Calculated properties

Within DFT-HSE06, Os₃Pa₂Si (#166) is found to have a calculated band gap of 0.0 eV.

Within r2SCAN shifted to the HSE06 gap, Ba4ErRu3O12 (Cm) is found to have a refractive index at 589 nm (along b) of 2.54, a refractive index at 589 nm (along a) of 2.74 and a refractive index at 589 nm (perpendicular to the ab plane) of 4.59.

CdHf3N4 (Pm-3m) was studied in DFT-r2SCAN, where its density equals 12.22 g/cm³, its energy above competing phases equals 298 meV/atom, its cohesive energy equals 6.26 eV/atom and its states at Fermi level equals 0.16 per eV per atom.

Within r2SCAN shifted to the HSE06 gap, Li₄PuSc₃Se₈ (#166) is found to have a refractive index at long wavelengths of 2.62, an electronic permittivity of 6.85, a refractive index at 589 nm of 2.77, a birefringence at long wavelengths of 0.240, a birefringence at 589 nm of 0.388 and an onset of direct absorption at 1 per μm of 1.76 eV.

amorphous As-Te-Sb-Sn (30 at.% Te, 12 at.% Sb and 8 at.% Sn, balance As) was studied in r2SCAN+rVV10 (remark: a learned potential made the glass; this method failed its lab check; its conductivities tend to be low), where its Allen-Feldman thermal conductivity (600 K) equals 0.154 W/(m K).

Within DFT-r2SCAN, AuNb₄Ta₃ (#47) is found to have an interband ε2 (3 eV) of 15 and an interband ε2 (5 eV) of 15.

Within r2SCAN+rVV10, the (10-1) surface of Sb3AsTe6 (P21/m) (ending in Te over Sb) is found to have a surface energy of 0.3 J/m².

Within r2SCAN+U+rVV10, Cl₆KMn₂Na (#15) is found to have an energy of formation of -1.8 eV per atom.

NbO₄Ti (#12) was studied in r2SCAN+U, where its volume equals 11 Å³ per atom.

MgScNO (P4/mmm) was studied in DFT-HSE06, where its calculated band gap equals 2.0 eV.

Within r2SCAN+rVV10, Sr2GaSnAs (P21/m) is found to have a reflectance (450 nm) of 39 %, a reflectance (550 nm) of 38 %, a reflectance (633 nm) of 39 % and a reflectance (650 nm) of 40 %.

Si vacancy in Ba2Si5N8 (Pmn21) (site 2a at 0 0.6 0.47, in the growth that favours it most) was studied in r2SCAN with HSE06 band edges (remark: further charges may be stable), where its formation energy with Fermi level at valence band top (charge -4) equals 15.70 eV.

Within DFT-r2SCAN, InMoSbO6 (P42nm) is found to have an electrons per atom (filled shells, In 5s) of 0.5, a band centre from the valence band top (filled shells, In 5s) of -7.29 eV, an electrons per atom (filled shells, In 5p) of 0.7, a band centre from the valence band top (filled shells, In 5p) of -5.77 eV, an electrons per atom (filled shells, Mo 4d) of 3.7 and a band centre from the valence band top (filled shells, Mo 4d) of -3.93 eV.

The S_O–C_O pair in β-gallium oxide was studied in DFT-HSE06 (remark: C_O–S_O(+4) may not be converged; the host may rearrange around C_O–S_O(+4)), where its transition level above valence band (+4/+2) equals 1.67 eV and its transition level below conduction band (+4/+2) equals 2.52 eV.

Within r2SCAN+rVV10, ClSeZr (#59) is found to have an interband ε2 (0.5 eV) of 3.0, an interband ε2 (0.75 eV) of 0.95, an interband ε2 (1 eV) of 0.62, an interband ε2 (1.25 eV) of 0.66, an interband ε2 (1.5 eV) of 0.36 and an interband ε2 (2 eV) of 0.69.

SrPuO3 (Pnma) was studied in DFT-r2SCAN, where its hole mass (along a) equals 2.1 m_e, its hole mass (along c) equals 2.5 m_e and its hole mass (along b) equals 6.8 m_e.

Within SevenNet-l3i5 (machine-learned potential), 1T-palladium ditelluride (under uniaxial strain of +1% in the [112̄0] direction) (remark: without LO-TO splitting) is found to have a top optical phonon of 157 cm⁻¹.

Within DFT-r2SCAN, Mg₄SSe₂Te (#160) is found to have a density of 3.182 g/cm³, a mean distance to the nearest neighbour of 2.558 Å, a lattice constant a of 4.239 Å, a lattice constant c of 41.73 Å and a mean distance from the Mg site to its 4 nearest neighbours of 2.604 Å.

Within DFT-r2SCAN, the (101) surface of Cu3Mo2O9 (Pnma) (ending in 2 O (out of 3 O) over Cu, 2 O (out of 3 O), Mo (out of MoO), O (out of MoO), O (out of 3 O), Mo, O (out of 3 O) and O) is found to have a calculated gap at face of 0.49 eV.

Within r2SCAN+U, LiNp4O12 (P-1) is found to have an energy above hull of 28 meV/atom and a density of 7.25 g/cm³.

Within DFT-r2SCAN, Ba5Sr2Ta3O15 (I4) is found to have a nearest neighbours (Ta–O) of 1.86 Å, a nearest neighbours (Sr–O) of 2.43 Å and a nearest neighbours (Ba–O) of 2.68 Å.

Fe₇O₁₈Ti₅ (#1) was studied in r2SCAN+U, where its energy of formation equals -2.4 eV per atom.

AlPSe (#11) was studied in DFT-HSE06, where its calculated layer band gap equals 1.69 eV.

Within PET-MAD-S 1.6+D3(BJ) (machine-learned potential), CaFe2O4-type strontium indate (under uniaxial strain of +2.4% in the [001] direction) is found to have a volume of 13 Å³ per atom. Measurements on unstrained SrIn2O4 (Pnma) find a volume of 13.10 Å³/atom (diffraction).